Compound & Symmetry & System & Method & Remark & ΔE$_{f}$ [eV/atom] & expt. \\
\hline
Sn3SiO8 & C2 & - & vdW-DF-C09 & doubtful: it includes the strain energy of another functional's geometry & -1.56 & - \\
Hf1 S2 Se2 Ta1 & Cm & - & r²SCAN+SOC & doubtful: it includes the strain energy of another functional's geometry & -1.34 & - \\
YCuIn & P$\bar{6}$2m & - & LDA & - & -0.51 & - \\
NaSr$_{3}$NbO$_{6}$ & R$\bar{3}$c & - & r2SCAN & - & -2.98 & - \\
La4Pt3Sn & Pmm2 & - & r2SCAN & - & -1.14 & - \\
La2PtNiZn4 & Amm2 & - & HSE06 & - & -0.61 & - \\
F2 Ru1 Y2 & I4/mmm & - & PBEsol & - & -2.27 & - \\
LiCdRuF$_{6}$ & P$\bar{3}$1c & - & r2SCAN & - & -2.36 & - \\
SrAgTe$_{2}$ & P4/nmm & - & r2SCAN & - & -0.99 & - \\
kesterite Ag$_{2}$ZnSiSe$_{4}$ & - & - & PBEsol & - & -0.35 & - \\
Rb$_{2}$Pd(NO$_{2}$)$_{2}$Cl$_{2}$ & Cmce & - & r2SCAN & - & -1.02 & - \\
C54 titanium digermanide & Fddd & - & PBEsol & - & -0.52 & - \\
CuNb3O8 & P21/m & - & r²SCAN+U+rVV10 & - & -2.59 & - \\
Sc$_{5}$Sb & Cmmm & - & r2SCAN & - & -0.35 & - \\
Rh3Zn2Sb & P-3m1 & - & r2SCAN & - & -0.48 & - \\
La$_{3}$SiN & Pnma & - & r2SCAN & - & -0.96 & - \\
SiSSe & Ibam & random alloy & r²SCAN+rVV10 & - & -0.61 & - \\
Ti$_{4}$MnGa$_{3}$ & Pmm2 & - & r2SCAN & - & -0.37 & - \\
baghdadite (Ca$_{3}$ZrSi$_{2}$O$_{9}$) & - & - & RPBE & - & -2.96 & - \\
lutetium orthoniobate (LuNbO$_{4}$) & P4/nbm & - & mBEEF & - & -3.42 & - \\
Ba$_{2}$AuZn$_{7}$ & P$\bar{4}$m2 & - & r2SCAN & - & -0.27 & - \\
Cs$_{2}$KNbTe$_{4}$ & I$\bar{4}$2m & - & r²SCAN+rVV10 & - & -0.98 & - \\
ZnFeAuSe$_{3}$ & P222 & - & r²SCAN+rVV10 & - & -0.40 & - \\
zircon-type hafnium(IV) silicate & - & - & r²SCAN+rVV10 & - & -3.51 & formation enthalpy -2050 kJ/mol, or -3.542 eV/atom (powder, 298 K, drop solution calorimetry) \\
Na$_{3}$Ca$_{2}$AmO$_{6}$ & C2/m & - & r2SCAN & - & -2.55 & - \\
Mg3Zn3Se2Te4 & P3m1 & - & LDA & doubtful: it includes the strain energy of another functional's geometry & -0.66 & - \\
ordered CrCoAl$_{0.5}$Ga$_{0.5}$ & Amm2 & (1+1) SL & PBEsol & - & -0.16 & - \\
C$_{9}$H$_{13}$ClN$_{2}$O$_{6}$ & P2$_{1}$ & - & r²SCAN+rVV10 & - & -0.45 & - \\
MnInIBr$_{4}$ & C2/m & - & r²SCAN+U+rVV10 & - & -0.92 & - \\
Sc3Ti5Ni8 & Pm-3m & - & r2SCAN & - & -0.35 & - \\
Nb$_{3}$TeBr$_{3}$Cl$_{4}$ & P3m1 & - & r²SCAN+rVV10 & - & -1.33 & - \\
PbMoF$_{6}$ & P312 & - & r2SCAN & - & -2.65 & - \\